| crystal | space group | case | method | remark | result | experiment |
|---|---|---|---|---|---|---|
| Ti3MnFe8Ga4 | P4mm | - | r²SCAN | the magnetic order is undecided | net magnetic moment μ 0.32 μB per atom | - |
| MoPd3Cu2 | P4/mmm | - | r²SCAN | - | real part of the dielectric constant at a wavelength of 633 nm -4.6; imaginary permittivity ε″ at 633 nm 26 | - |
| Ca5Zr3F22 | P21212 | - | r²SCAN | - | NN Zr–F separation 2.07 angstrom; NN Ca–F separation 2.25 angstrom | - |
| Sc4SnC2As | P-6m2 | - | r²SCAN | - | unscreened free-electron (Drude) plasma energy 4.88 eV; unscreened plasma energy (minimum over polarisation directions) 0.24 eV; lowest volume plasmon energy Ep 14.51 eV; total solar absorptance of an opaque surface 47 %; hyperbolic bandwidth 0.70 eV | - |
| Sb3SBr7 | Cm | - | r2SCAN+rVV10 | - | me* 0.47 mₑ | - |
| amorphous Si2N2O | - | Pt on Si's site | HSE06 | this method failed its lab check in oxides; a learned potential made the glass | standard deviation of the thermodynamic transition level ε(0/-1) with respect to the VBM, over sites 0.28 eV; standard deviation of the thermodynamic transition level ε(-1/-2) with respect to the VBM, over sites 0.43 eV | - |
| Ag(O2)F | Cmcm | - | r2SCAN+rVV10 | - | mean Bader charge on silver atoms 0.84 e; mean Bader charge on oxygen atoms -0.06 e; mean Bader charge on fluorine atoms -0.72 e | - |
| CsKNpS3 | C2/c | - | r2SCAN+rVV10 | - | mean atomic volume 33.8 Å^3/atom | - |
| HfZr2Pd | P4/mmm | Pd-site Cu, 1 in 8 | PBEsol | - | ΔE_sub 1.08 eV | - |
| La2Cu5Ge3 | P4mm | - | r²SCAN | - | heat of formation -0.47 eV per atom | - |
| Cu6InGe | Pmm2 | - | r²SCAN | - | maximum ρλ over the transport axes 10.6 ×10⁻¹⁶ Ω m² | - |
| LaPa3N6 | P2_1/m | - | r²SCAN | - | NN Pa–N separation 2.23 angstrom; NN La–N separation 2.52 angstrom | - |
| SnGeTe3 | P2_1/c | - | r2SCAN+rVV10 | - | NN Ge–Te separation 2.57 angstrom; NN Sn–Te separation 2.97 angstrom | - |
| Sr2WInO6 | Fm-3m | - | r²SCAN | - | mean atomic volume 13.5 Å^3/atom | - |
| VWMoRu | F-43m | - | r²SCAN | - | real part of the dielectric constant at a wavelength of 633 nm 8.4; imaginary permittivity ε″ at 633 nm 36 | - |
| Sr2GaCmO5 | Fmmm | - | r²SCAN | - | maximum integrated spin magnetization within an atomic sphere 6.35 Bohr magnetons | - |
| YSBr | Pmmn | - | r2SCAN+rVV10 | - | effective electron mass in the a direction 0.58 mₑ; effective electron mass in the c direction 1.1 mₑ; b-axis electron effective mass 1.8 mₑ | - |
| ScNiRu2B | P4/mmm | - | r²SCAN | - | interband part of Im ε(ω) at a photon energy of 3 eV 21; interband part of Im ε(ω) at a photon energy of 5 eV 9.2 | - |
| Cu2CdSnTe2S2 | Fmm2 | - | r2SCAN+SOC | The undoped crystal's own electrons and holes change the coefficient by 10 μV/K or more up to 10¹⁹ per cm³ at 300 K, up to 10²⁰ at 600 K and up to 10²⁰ at 900 K, and the second set's often at heavier doping and lower temperature too. Those values, of which some even have their sign reversed, hang on the gap, and on giving electrons and holes the same relaxation time. r2SCAN usually makes a gap too narrow. HSE06 gives these bands a gap of 0.53 eV | intrinsic electrical conductivity divided by the relaxation time at 300 K 0.33 ×10¹⁸ per Ω m s; intrinsic electrical conductivity divided by the relaxation time at 600 K 1.7 ×10¹⁸ per Ω m s; intrinsic electrical conductivity divided by the relaxation time at 900 K 4.0 ×10¹⁸ per Ω m s | - |
| K3NbSe4 | Pnma | As on Se's site, site 4c at 0.48 0.25 0.08 | r2SCAN+rVV10 with HSE06 band edges | further charges may be stable | (-1/0) CTL above the VBM 1.49 eV; (-1/0) CTL below the CBM 1.17 eV | - |
| α-As2Se3 | - | As-site Mg, site 4e at 0.37 0.2 0.76, in the growth that favours it most | r2SCAN+rVV10 with HSE06 band edges | further charges may be stable | formation energy (charge +1, Fermi level at VBM) 1.03 eV; formation energy (charge -1, Fermi level at VBM) 2.08 eV | - |
| GaGeSb | Pmma | - | r2SCAN+rVV10 | - | shear modulus of elasticity 30 GPa; modulus of elasticity 77 GPa | - |
| Fe(C4H4N8)(SCN)2·2H2O | P-1 | hole-type charge carriers | r2SCAN+SOC | The undoped crystal's own electrons and holes change the coefficient by 10 μV/K or more up to 10¹⁹ per cm³ at 600 K and up to 10²⁰ at 900 K, and the second set's often at heavier doping and lower temperature too. Those values hang on the gap, and on giving electrons and holes the same relaxation time. r2SCAN usually makes a gap too narrow; The holes are so heavy that they may hop rather than move in bands, which the calculation assumes | Seebeck coefficient at 600 K and a carrier concentration of 1e+18 cm⁻³ 110 uV/K; Seebeck coefficient at 600 K and a carrier concentration of 1e+19 cm⁻³ 490 uV/K; Seebeck coefficient at 600 K and a carrier concentration of 1e+20 cm⁻³ 371 uV/K; Seebeck coefficient at 600 K and a carrier concentration of 1e+21 cm⁻³ 167 uV/K | - |
| Cu2NiSiS4 (001) | Fmm2 | - | r²SCAN | - | surface formation energy 0.56 J/m^2 | - |
| V2MoPt8 | C2/m | - | r²SCAN | - | modulus of the molybdenum nuclear quadrupole coupling e²Qq/h 0.461 MHz; maximum molybdenum nuclear quadrupole resonance (NQR) frequency 0.137 MHz | - |
| BaVAsO6 | P312 | - | PET-OMAD-S (machine-learned potential) | - | lowest Γ-point phonon frequency excluding acoustic modes (imaginary reported as negative) 36.25 cm⁻¹ | - |
| KF | Fm-3m | - | PBE0 | - | polycrystalline shear modulus G 17.8 GPa; E_iso 44.9 GPa; polycrystalline Poisson's ratio ν 0.264; C11 65.5 GPa; C12 14.9 GPa; C13 14.9 GPa | shear modulus = 16.41 GPa (rock salt, 300 K, Hill average of single-crystal constants, ultrasonic pulse), Young's modulus = 41 GPa, Poisson's ratio = 0.274 (298 K), C11 = 65.6 GPa (NaCl type, single crystal, 298 K), C12 = 14.9 GPa (rock salt, single crystal) |
| Ca2MnTaO6 | P-1 | - | r2SCAN+U | - | K0 164 GPa | - |
| CaPd5Ga7 | Imm2 | - | r²SCAN | - | Ca 3d PDOS at EF (states/eV/Ca atom) 0.27; Pd 4d PDOS at EF (states/eV/Pd atom) 0.28; Ga 4s PDOS at EF (states/eV/Ga atom) 0.052; Ga 4p PDOS at EF (states/eV/Ga atom) 0.35 | - |
| Imm2 Cu2GeTe3(010) on Pnma ScAlO3(001) | - | - | r2SCAN+rVV10 | this method failed a lab check: work of separation | separation work 0.49 J/m^2 | - |
| Sr5CaAl2O8F2 | Fmm2 | Ca-site Li, in the growth that favours it most | r2SCAN with HSE06 band edges | further charges may be stable | E_form (EF at midgap) -0.59 eV | - |
| Ta2FeNi | Amm2 | - | r²SCAN | - | interband part of Im ε(ω) at a photon energy of 0.5 eV 75; interband part of Im ε(ω) at a photon energy of 0.75 eV 53; interband part of Im ε(ω) at a photon energy of 1 eV 46; interband part of Im ε(ω) at a photon energy of 1.25 eV 42; interband part of Im ε(ω) at a photon energy of 1.5 eV 32; interband part of Im ε(ω) at a photon energy of 2 eV 27 | - |